DFT-r2SCAN gives NaP (space group P212121) a density of states effective mass for electrons of 0.62 m_e, a N$_C$ (300 K) of 1.2e+19 cm^-3, a CB1–CB2 separation of 0.36 eV, a hole mass of 0.87 m_e, a hole DOS effective mass of 1.3 m_e and an effective density of states in the valence band at 300 K of 3.8e+19 cm^-3.
DFT-r2SCAN predicts that BaNiGa$_3$ intermetallic (space group Cmcm, #63) has a DOS(E$_F$) of 0.51 per eV per atom.
DFT-r2SCAN predicts that a statistically disordered mixed crystal of Ba$_3$Nb$_{1.5}$As$_{0.5}$O$_8$ (space group R$\bar{3}$m, #166) has a volume of 17 A^3/atom.
r²SCAN+rVV10 predicts that CuAsBrCl$_6$ (space group P1, #1) has a hole DOS effective mass of 5.0 m_e, an effective density of states in the valence band at 300 K of 2.8e+20 cm^-3 and a spacing between the uppermost valence band and the next one of like spin of 0.18 eV.
DFT-r2SCAN gives Ni$_3$CuAl$_4$ intermetallic (space group P4/mmm, #123) an absorption cross section per unit volume of a small sphere in water from 400 to 700 nm of 18 μm²/μm³ and an absorption cross section per unit volume of a small sphere in water from 700 to 1350 nm of 9.1 μm²/μm³.
r²SCAN+rVV10 and r²SCAN gives cristobalite-like GeSe2 (space group I-42d) a stiffness coefficient c$_{11}$ of 42.4 GPa, a stiffness coefficient c$_{12}$ of 0.8 GPa, a stiffness coefficient c$_{13}$ of 25.7 GPa, a stiffness coefficient c$_{33}$ of 42.0 GPa, a stiffness coefficient c$_{44}$ of 27.9 GPa and a stiffness coefficient c$_{66}$ of 11.4 GPa.
r²SCAN with HSE06 band edges predicts that N replacing O in hafnium zirconium oxide (Hf$_3$ZrO$_8$) (space group P$\bar{1}$, #2) (Wyckoff site 2i, x = 0.05, y = 0.48, z = 0.62) (remark: further charges may be stable) has a PL band width W(300 K) for electron capture by the 0 state of 0.69 eV.
DFT-r2SCAN predicts that Al$_2$MgGeN$_4$ (space group I$\bar{4}$2m, #121) (at a temperature of 300 K) has a 50% thermal conductivity accumulation frequency of 125 cm^-1 and a 90% thermal conductivity accumulation frequency of 319 cm^-1.
DFT-r2SCAN predicts that MgZr$_4$Ag intermetallic (space group P4/mmm, #123) has a ⟨q$_{Bader}$⟩(Mg) of 1.00 e and a ⟨q$_{Bader}$⟩(Ag) of -1.14 e.
r²SCAN+rVV10 predicts that magnesium manganese indium selenide (MgMnIn$_4$Se$_8$) (space group R3m, #160) (at a temperature of 600 K) has a 50% thermal conductivity accumulation frequency of 24 cm^-1 and a 90% thermal conductivity accumulation frequency of 71 cm^-1.
DFT-PBEsol predicts that copper gallium aluminum oxide (Cu$_2$GaAlO$_4$) (space group P$\bar{6}$m2, #187) has a G$_{Hill}$ of 71.68 GPa, a Hill-averaged Young's modulus of 189.2 GPa, an elastic modulus C$_{11}$ of 268.5 GPa, an elastic modulus C$_{12}$ of 83.37 GPa and an elastic modulus C$_{13}$ of 103.3 GPa.
DFT-r2SCAN gives GaCa$_2$GeN (space group P2$_1$/m, #11) an electron occupation of the 4p subshell per germanium atom of 3.6, a centroid of the occupied Ge 4p PDOS (E$_{VBM}$ = 0) of -2.26 eV, an electron occupation of the 2p subshell per nitrogen atom of 4.6 and a centroid of the occupied N 2p PDOS (E$_{VBM}$ = 0) of -3.07 eV.
rev-vdW-DF2 predicts that tungsten titanium carbide (WTiC$_2$) (space group P31m, #157) has an electronic density of states near the Fermi level (within about 0.4 eV) of 0.471 states/eV per atom.
DFT-r2SCAN predicts that actinium manganese oxide (AcMnO$_3$) (space group Pm$\bar{3}$m, #221) has a ρ of 8.81 g/cm³, an E$_{hull}$ (compound itself excluded from the hull) of -67 meV atom⁻¹, an E$_{coh}$ per atom of 6.07 eV per atom and a DOS at E$_F$ of 0.10 per eV per atom.
r²SCANh predicts that neodymium tantalum oxide (NdTaO$_4$) (space group Cmc2$_1$, #36) has a high-frequency relative permittivity of 4.40, a lowest zone-center optical phonon frequency of 63 cm^-1 and a highest optical phonon frequency for q → 0 including the nonanalytic term of 868 cm^-1. Experiment gives NdTaO4 (M-type fergusonite, I2/a, C2/c) an electronic permittivity of 4.57 (ceramic, 300 K, infrared reflectivity fit).
r²SCAN+rVV10 predicts that C$_{14}$H$_{16}$ (space group P$\bar{1}$, #2) has a stiffness coefficient c$_{44}$ of 5.4 GPa, a stiffness coefficient c$_{55}$ of 5.4 GPa, a stiffness coefficient c$_{66}$ of 6.8 GPa, a stiffness coefficient c$_{14}$ of 1.3 GPa, a stiffness coefficient c$_{15}$ of 1.3 GPa and a stiffness coefficient c$_{16}$ of -1.3 GPa.
DFT-PBEsol predicts that La2Te (space group I4/mmm) (wavelength: 633, thickness: 10) has a minimum plasma frequency over polarization directions of 2.24 eV, a ratio of the second-largest to the largest principal plasma energy of 1, a R at 633 nm of 62 %, a plasmonic quality factor −ε$_1$/ε$_2$ at 633 nm of 0.64, a CIE 1976 lightness (L*) of 78 and an a* of 0.00.
DFT-r2SCAN gives thallium chromium hafnium selenide (Tl$_3$Cr$_2$HfSe$_6$) (space group C2/m, #12) a shortest Cr–Se distance of 2.59 Å, a shortest Hf–Se distance of 2.67 Å and a shortest Tl–Se distance of 3.33 Å.
r²SCAN+U predicts that Cu$_2$Mn$_3$SnP$_6$O$_{24}$ (space group P1, #1) has a shortest P–O distance of 1.49 Å, a shortest Mn–O distance of 1.84 Å, a shortest Cu–O distance of 1.97 Å and a shortest Sn–O distance of 1.97 Å.
DFT-r2SCAN gives the 119Sn Mössbauer resonance in Ti$_6$CrSn$_2$ intermetallic (space group P$\bar{6}$2m, #189) an isomeric shift of Sn referred to CaSnO$_3$ or SnO$_2$ of 1.74 mm/s, a ΔE$_Q$(Sn) of -1.67 mm/s, a V$_{zz}$ at the Sn nucleus of 20.1 ×10²¹ V/m² and an asymmetry parameter of the electric field gradient at Sn of 0.03.
r²SCAN+rVV10 gives Ru(0001) on TiO2-ended SrTiO3(001) (cubic perovskite structure) (remark: this method failed a lab check: a work of adhesion's change between two substrates) an interfacial cleavage energy of 1.93 J m-2, a work of adhesion (capped at twice the metal surface energy) of 1.93 J m-2 and a θ$_c$ of 114 degrees.
r²SCAN+rVV10 with HSE06 band edges gives copper mercury aluminum selenide (CuHg$_2$AlSe$_4$) (space group I$\bar{4}$, #82) a p-type pinning level above the valence band edge of 0.18 eV and an n-type pinning energy below the conduction band minimum of -0.04 eV.
DFT-r2SCAN gives Hf$_4$Ti$_3$Nb intermetallic (space group Pmm2, #25) a V$_{zz}$ at the Nb nucleus of -2.84 ×10²¹ V/m², an asymmetry parameter of the electric field gradient at Nb of 0.01, an absolute value of eQV_zz/h at the niobium nucleus of 22.0 MHz and a highest ν$_{NQR}$(Nb) of 3.67 MHz.
DFT-r2SCAN gives LiCsTeO$_4$ (space group I$\bar{4}$, #82) an equilibrium crystal shape (ECS) elongation of 1.04, an ECS flatness of 1, a proportion of the equilibrium particle surface occupied by the dominant facet type of 54 %, a mean surface energy of the equilibrium morphology of 0.32 J m-2, a formation energy of a 5 nm nanoparticle of -1.507 eV per atom and a sphericity Ψ of the equilibrium particle shape of 0.92.